Simulation summary

formula  space group  system  functional  result  measured
NdBr3  Cmcm  -  r2SCAN+rVV10  elastic tensor component C11 72.0 GPa; elastic tensor component C12 15.8 GPa; elastic tensor component C13 27.4 GPa; elastic tensor component C22 25.3 GPa; elastic tensor component C23 9.7 GPa; elastic tensor component C33 72.6 GPa  -
Sc3Si5  Fdd2  (010) surface, ending in half a plane of ScSi over Si  r²SCAN  work function 4.04 eV  -
CaSb2  P2_1/m  -  PBEsol+SOC  EPC constant λ 0.45; partial λ of the lowest three phonon branches relative to λ_tot 27 %; superconducting critical temperature Tc 0.35 K; superconducting critical temperature Tc (anisotropic calculation) 0.97 K; critical temperature Tc estimated with McMillan's equation 0.41 K; Allen-Dynes superconducting critical temperature 0.41 K  electron–phonon coupling constant = 0.458 (monoclinic, single crystal, by McMillan's formula, specific heat and Tc), superconducting temperature = 1.52 K (by heat capacity, on a single crystal)
Na2CdHfO4  P2/m  -  r²SCAN  energy above the convex hull 52 meV per atom; atomisation energy per atom 5.02 eV per atom; ρ_calc 6.59 g/cc; spin-orbit-corrected formation energy per atom -2.396 eV per atom  -
Cs2Li3AlO4  Ibam  -  r²SCAN  average volume per atom 14.6 A^3/atom  -
YbBe2H6  P-1  -  r²SCAN  αs (opaque sample) 86 %; luminous transmittance T_lum for a 10 nm thin film 85 %; spectral width of the hyperbolic regime 0.00 eV; mean imaginary part of the interband dielectric function from 800 to 2500 nm 3.5  -
GeS2  P4_2/nmc  Ge vacancy (V_Ge), optimal growth conditions for forming the defect  r2SCAN+rVV10 with HSE06 band edges  charge-state -4 formation energy (EF at the VB maximum) 9.98 eV  -
Mo5Al2C2N  R-3m  external pressure of 5 GPa  TASK  D(E) averaged from about 0.2 eV below to about 0.2 eV above EF 0.772 states/eV per atom  -